First-principles data

crystal, space group, system, theory, remark, result, lab value
TaNi₂Be, "Fm-3m, no. 225", -, r2SCAN meta-GGA, -, ΔEf -0.2 eV per atom, -
WGeC₂, "P3m1, no. 156", keeping the WSiC₂ lattice, r2SCAN meta-GGA, -, calculated band-gap energy 0.0 eV, -
Cs₂CeS₃, "Cmc2₁, no. 36", -, r²SCAN+rVV10, -, ΔEf -1.7 eV per atom, -
ordered GaTe₀.₂₅Se₀.₂₅S₀.₅, "Cm, no. 8", "nanosheet, 1 layer thick", rev-vdW-DF2, doubtful, VBM depth below vacuum 5.7 eV, -
Cs₂KOsO₆, "P1, no. 1", -, r2SCAN meta-GGA, the magnetic order is undecided, largest atomic magnetic moment 0.79 Bohr magnetons; Js 0.05 T; magnetic energy difference ΔE = E_other − EFM (lowest-energy other order) 0.0 meV per magnetic atom, -
AuAg₂In, "P-6m2, no. 187", -, DFT-LDA, doubtful, electronic density of states near the Fermi level (within about 0.2 eV) 0.309 states/eV per atom; mean Fermi velocity ⟨vF⟩ 8.760 10⁵ m/s, -
ordered HgBr₀.₅I₀.₅, "I4mm, no. 107", (110)-plane biaxial strain: +1%, DFT-LDA, -, hole effective mass (harmonic mean over directions) 0.457 m0; energy relative to the unstrained structure 1.697 meV per atom; average in-plane stress (tensile positive) 0.870 GPa, -
HfW₂VN₂, "P4mm, no. 99", at 8 gigapascals, DFT (PBE), -, electronic density of states near the Fermi level (within about 0.2 eV) 0.397 states/eV per atom, -
Sr(IO₃)₂·H₂O, "C2/c, no. 15", -, r2SCAN meta-GGA, -, frequency of the highest optical mode at q = 0 neglecting LO–TO splitting 3592 1/cm; frequency of the most intense Raman mode in the 700–1400 cm⁻¹ range 755 1/cm; differential Raman cross-section per unit volume of the most intense peak between 700 and 1400 cm⁻¹ 613.4 10⁻⁹ per cm and steradian; differential Raman cross-section per unit volume summed over all non-LO lines between 700 and 1400 cm⁻¹ 1180.4 10⁻⁹ per cm and steradian; integrated intensity of the strongest Raman peak between 700 and 1400 cm⁻¹ relative to the whole spectrum 34 %, -
In2GaN3, P-3m1, +2% biaxial strain in the (0001) plane, MACE-MPA-0 (machine-learned potential), -, energy relative to the unstrained structure 10.66 meV per atom; average in-plane stress (tensile positive) 6.900 GPa, -
Li₄PdO₃, "Pmmm, no. 47", -, r2SCAN meta-GGA, -, ρ 4.05 g/cc; formation energy ΔEcp relative to the most competing phases 68 meV per atom; E_coh 3.98 eV per atom, -
RaCd₂As₂, "I4/mmm, no. 139", -, HSE06 hybrid DFT, -, calculated lowest direct bandgap 0.60 eV, -
RbAs₂F₇, "C2, no. 5", -, r2SCAN meta-GGA, -, calculated band-gap energy 5.4 eV, -
epsilon-dititanium nitride, -, -, CHGNet 0.3.0 (machine-learned potential), -, cell volume per atom 12 Å³/atom, volume 12.37 Å³/atom (diffraction)
Gd₂MnO₅, "C2/m, no. 12", -, DFT (PBE), -, ΔEf -2.9 eV per atom, -
C15 LaPt₂, -, -, r2SCAN meta-GGA, -, electron-phonon interaction constant lambda 0.210; electronic mean free path at T = 300 K 10.02 nm, -